compound & symmetry & system & method & remark & result & observed \\
\hline
Cs3B6H12Se4Br & P63mc & - & r²SCAN & - & gap slope with pressure 52.1 meV/GPa; computed gap slope with log volume -0.65 eV; computed least direct gap slope with log volume -0.69 eV; hydrostatic bulk modulus 12.4 GPa & - \\
SrLaMg2Ru & P4/mmm & - & r²SCAN & - & field gradient Vzz (Sr) -0.11 ×10²¹ V/m²; field gradient's asymmetry (Sr) 0.00; quadrupole coupling size (Sr) 0.810 MHz; highest NQR line (Sr) 0.135 MHz; field gradient Vzz (La) 20.4 ×10²¹ V/m²; field gradient's asymmetry (La) 0.00 & - \\
RbSbBrF3 & P-1 & F vacancy (V_F), most favourable growth environment for this defect, position 2i, (x, y, z) = (0.22, 0.26, 0.7) & r²SCAN with HSE06 band edges & - & formation energy with Fermi level at valence band top (charge +1) -1.35 eV; formation energy with Fermi level at valence band top (charge 0) 1.28 eV; formation energy with Fermi level at valence band top (charge -1) 4.24 eV & - \\
Co3CuNi4 & P2/m & - & PBEsol+DMFT & - & largest lasting moment of a d shell in the paramagnet 1.137 μB; largest instantaneous moment of a d shell 1.697 μB; mass enhancement of the quasiparticles 2.636 & - \\
Y2PtB10 & Pbam & - & r²SCAN & - & states at the Fermi level 0.14 per eV per atom & - \\
Sc2AlGe2 & C2/m & - & r²SCAN & - & energy of formation -0.68 eV per atom & - \\
PtF4 & P2/c & - & r²SCAN+rVV10 shifted to the HSE06 gap & - & refractive index at long wavelengths 1.78; electronic permittivity 3.17; refractive index at 589 nm 1.82; birefringence at long wavelengths 0.148; birefringence at 589 nm 0.159; Abbe number 29 & - \\
Pu & P63/mmc & - & r²SCAN & - & density 16 g/cm³ & Pu (α, monoclinic, P21/m): density 19.81 g/cm³ (293 K) \\
Sr4Sn3VO12 & Fmmm & - & r²SCAN+U & - & net moment 0.05 μB per atom & - \\
niobium trisulfide-I & P-1 & - & r²SCAN+rVV10 & - & energy above hull 21 meV/atom; cohesive energy 4.95 eV/atom; density 4.09 g/cm³ & density 4.143 g/cm³ (distorted ZrSe3 type) \\
ScSiTe3 & P-31m & isolated sheet, 2-layer & PET-OMat-S+D3(BJ) (machine-learned potential) & - & cleavage energy 0.40 J/m² & - \\
Ba4RhAuCl2 & P2/m & - & r²SCAN+rVV10 & - & resistivity times mean free path along worst axis 133 ×10⁻¹⁶ Ω m²; spin polarisation of current -9 % & - \\
PtPdAgB & R3m & (11-20)-oriented surface, 4.6 Å thin film & r²SCAN & - & density of states within about 0.2 eV of the Fermi level 0.399 states/eV per atom & - \\
α-Hg2MoO4 & C2/c & - & DD-RSH-CAM with spin-orbit coupling & - & computed band gap 2.98 eV & - \\
Tl2MnCl2F2 & I4/mmm & - & r²SCAN+U+rVV10 & - & mean electron mass 0.54 electron masses & - \\
Sb2Se3 & C2/m & Se on Sb's site, site 4i at 0.11 0 0.45, in the growth that favours it most & r²SCAN+rVV10 with HSE06 band edges & further charges may be stable & formation energy with Fermi level in mid gap 0.84 eV & - \\
Mg2Co3O8 & P63mc & - & r²SCAN with spin–orbit coupling & - & magnetic anisotropy constant 0.026 MJ/m³; magnetic anisotropy energy 0.0069 meV per magnetic atom; spin magnetisation 0.27 T & - \\
alpha-molybdenum trioxide & Pnma & - & r²SCAN+rVV10 & - & volume 12.4 Å³ per atom & volume 12.68 Å³/atom (293 K, diffraction) \\
Cd0.75Pd0.25Se & P63mc & random alloy & r²SCAN+rVV10 & The cell didn't keep the structure that is given, since its atoms moved up to 1.1 Å from their sites and it was strained by 6%, so its values are those of a distorted form & mean lengths of the given structures bonds (Cd–Se) 2.65 Å; mean lengths of the given structures bonds (Pd–Se) 2.50 Å & - \\
Heusler GdCu2In & - & (110)-oriented surface, 4.6 Å thin film & r²SCAN & - & work function 3.21 eV & - \\
F-43m CdS(110) on Pn-3m Cu2O(110) & - & - & r²SCAN+rVV10 & - & shortest distance across 2.14 Å & - \\
rock salt cadmium sulfide & - & W at the Cd position (W_Cd), 1 out of 16 & r²SCAN50 & doubtful: the moment doesn't fit the electron count, so bands are partly filled on this k-mesh & computed widest gap near the Fermi level 2.136 eV; computed gap between filled and empty levels 0.000 eV; net spin moment of the cell 3 μB; largest spin moment on one atom 2.203 μB & undoped CdS (phase not stated): band gap 2.4 eV (direct, bulk) \\
hexagonal erbium trihydride & - & conduction electrons & HSE06 & - & highest power factor over relaxation time (300 K) 2.6 ×10¹⁰ W/(m K² s); highest power factor over relaxation time (600 K) 7.3 ×10¹⁰ W/(m K² s); highest power factor over relaxation time (900 K) 13 ×10¹⁰ W/(m K² s) & - \\
Ca4Ta2O9 & P21/c & - & r²SCAN & - & density 5.79 g/cm³; energy above competing phases -35 meV/atom; cohesive energy 6.66 eV/atom & - \\
ordered Ge0.5Si0.5S2 & I-4 & - & strained cells' stresses (r²SCAN) & - & longitudinal modulus, as AMSET was given it 52 GPa & - \\
C30H30HgN4 & P-1 & - & r²SCAN+rVV10 & - & hole mass (along [01−1]) 2.2 m_e; hole mass (at 11° from the normal to the bc plane) 20 m_e & - \\
CePd2Ge2 & I4/mmm & - & HSE06 & - & computed band gap 0.00 eV & - \\
Ta3Nb3Co4Cu2 & I4/mmm & - & MACE-MPA-0 (machine-learned potential) & - & transverse speed of sound in a polycrystal 2.112 km/s; elastic Debye temperature 290.8 K & - \\
Nd2USe5 & Pnma & - & r²SCAN+rVV10 & - & electrons per atom (filled shells, Nd 5d) 1.8; electrons per atom (filled shells, U 6d) 2.4; electrons per atom (filled shells, U 5f) 2.9; band centre from the valence band top (filled shells, U 5f) -0.93 eV; electrons per atom (filled shells, Se 4p) 4.5; band centre from the valence band top (filled shells, Se 4p) -2.93 eV & - \\
Hf4CoNi3Si4 & Pmm2 & - & PBEsol & - & energy of formation -0.46 eV per atom & - \\
C14H22CoN4O10 & P-1 & - & r²SCAN+rVV10 & - & shear modulus 7.8 GPa; Young's modulus 20.5 GPa; Poisson ratio 0.31; density 1.74 g/cm³; hydrostatic bulk modulus 16.8 GPa; universal anisotropy index 1.9 & - \\
amorphous B54N46 (2.716 g/cc) & - & - & r²SCAN+rVV10 & a learned potential made the glass & harmonic heat capacity (100 K) 0.120 J/(g K); harmonic heat capacity (150 K) 0.285 J/(g K); harmonic heat capacity (200 K) 0.477 J/(g K); harmonic heat capacity (250 K) 0.670 J/(g K); harmonic heat capacity (300 K) 0.850 J/(g K); harmonic heat capacity (400 K) 1.15 J/(g K) & - \\